Simulation summary

* Cu<sub>2</sub>BeSiS<sub>4</sub> in I-42m, fluorine atom occupying a sulfur lattice site, in the growth environment that most promotes this defect: r²SCAN with HSE06 band edges formation energy ΔE<sub>f</sub> with the Fermi level at the center of the bandgap 1.75 eV
* Pb<sub>4</sub>SnSTe<sub>4</sub> in R-3m: GW (G₀W₀@r²SCAN) calculated E<sub>gap</sub> 0.61 eV
* AgAsO<sub>3</sub> in R-3: r2SCAN density 6.43 g cm⁻³, energy relative to the most stable decomposition products -19 meV atom⁻¹, E<sub>coh</sub> 3.84 eV atom⁻¹
* cubic aluminum arsenide, pair made of an oxygen atom occupying an arsenic lattice site and an oxygen atom occupying an arsenic lattice site: HSE06 metastable double donor level (+1/+2) above E<sub>v</sub> 0.70 eV, metastable double donor level (+1/+2) below E<sub>c</sub> 1.39 eV
* FeInAlF6 in C2: r²SCAN+U and HSE06 frequency of the strongest IR mode 555 cm^-1, intensity of the strongest IR band 523 km/mol, IR intensity summed over all modes 2672 km/mol, maximum polar-mode LO frequency ω<sub>LO</sub> 644 cm^-1
* BaCu<sub>2</sub>As<sub>2</sub> in P4/nmm, +3.6% [001]/[100] shear strain: HSE06 (remark: without LO-TO splitting) highest optical phonon frequency at Γ 183 cm^-1
* Ag<sub>3</sub>PO<sub>4</sub>(110)/ZnCr<sub>2</sub>O<sub>4</sub>(110) junction: r²SCAN+rVV10 with HSE06 band edges valence band offset of Ag<sub>3</sub>PO<sub>4</sub> with respect to ZnCr<sub>2</sub>O<sub>4</sub> 0.267 eV, conduction band offset of Ag<sub>3</sub>PO<sub>4</sub> with respect to ZnCr<sub>2</sub>O<sub>4</sub> -2.22 eV
* MoRu in Cmmm: r2SCAN shear modulus μ 113 GPa, Young's modulus 301 GPa
* cubic calcium titanate in Pm-3m, (110) surface: r2SCAN (remark: perhaps lowered by a distortion) E<sub>surf</sub> 3.49 J m-2
* La<sub>4</sub>Si<sub>2</sub>O<sub>7</sub>Se<sub>3</sub> in I4<sub>1</sub>/amd, silicon monovacancy, in the growth environment that most promotes this defect: r²SCAN with HSE06 band edges (remark: further charges may be stable) formation energy ΔE<sub>f</sub> with the Fermi level at the center of the bandgap 2.38 eV
* ludwigite-type Ni<sub>2</sub>GaO<sub>2</sub>(BO<sub>3</sub>): r²SCAN+U volume per atom 9.4 Å³ per atom [experiment: volume 9.27 Å³/atom (diffraction)]
* Hf<sub>2</sub>WN<sub>3</sub> in I4/mmm: PBEsol calculated E<sub>gap</sub> 0.00 eV
* CePaTi2O8 in I-4: r2SCAN nearest-neighbour bond length d(Ti–O) 1.84 Å, nearest-neighbour bond length d(Pa–O) 2.27 Å, nearest-neighbour bond length d(Ce–O) 2.40 Å
* CrMn<sub>4</sub>Ga in C2/m: r2SCAN relative change in magnetic moment per unit volumetric strain, (dM/M)/(dV/V) 0.69, bulk modulus B 85.8 GPa
* Al<sub>2</sub>Si<sub>4</sub>O<sub>10</sub>(O<sub>2</sub>) in P-1, temperature: 600 K: r²SCAN+rVV10 50% thermal conductivity accumulation frequency at 100 nm grain size 135 cm^-1, 90% thermal conductivity accumulation frequency at 100 nm grain size 353 cm^-1
* V<sub>4</sub>GeC<sub>2</sub>S in P-6m2: r2SCAN (remark: metallic, and in good metals electrons carry most of the heat) Pugh's ductility index (B/G) 1.76, speed of sound (longitudinal) 7.63 km/s, S-wave velocity V<sub>S</sub> 4.34 km/s, mean sound velocity v<sub>m</sub> 4.83 km/s, Debye temperature 637 K, κ<sub>L</sub>,min 1.8 W/(m K)
* AsTe in P-1: HSE06 calculated E<sub>gap</sub> 0.30 eV
* VCr<sub>3</sub>Ir<sub>12</sub> in P4/mmm: r2SCAN Fermi-level density of states g(E<sub>F</sub>) in the presence of SOC 0.70 per eV per atom, atomization energy per atom with SOC 6.06 eV atom⁻¹
* TlPdPu<sub>2</sub>S<sub>4</sub> in Cmcm: r2SCAN size of the spin moment per palladium atom with spin-orbit interaction included 0.29 Bohr magnetons, size of the spin moment per plutonium atom with spin-orbit interaction included 4.37 Bohr magnetons, size of the spin moment per sulfur atom with spin-orbit interaction included 0.10 Bohr magnetons, total spin moment (SOC included) 8.72 μB per formula unit
* zincblende zinc telluride, tellurium self-interstitial, in the growth environment that most promotes this defect: r²SCAN+rVV10 with HSE06 band edges formation energy ΔE<sub>f</sub> with the Fermi level at the center of the bandgap 2.76 eV
* Ag<sub>3</sub>PdF<sub>8</sub> in R-3m: r2SCAN T<sub>ord</sub> (mean field) 226 K, asymptotic Curie temperature 134 K, magnon bandwidth 1660 meV
* ZrRhZn in Cmcm: r2SCAN L* 73, redness (a*) 5, b* 0.00, C* 5
* La<sub>6</sub>WO<sub>12</sub> in R-3, temperature: 300 K: r2SCAN lattice thermal conductivity (k<sub>L</sub>) 3.5 W/(m K), lattice contribution to thermal conductivity in the isotopically pure limit 3.5 W/(m K), κ<sub>L</sub> at 100 nm grain size 2.5 W/(m K), phonon thermal diffusivity 1.6 mm²/s, volumetric heat capacity at constant volume 2.15 MJ/(m³ K), heat-capacity-weighted anharmonic phonon linewidth as a percentage of frequency 2.8
* Sr3Al2P4 in C2/c, Co on Al's site, in the growth that favours it most: r²SCAN with HSE06 band edges formation energy ΔE<sub>f</sub> with the Fermi level at the center of the bandgap 1.00 eV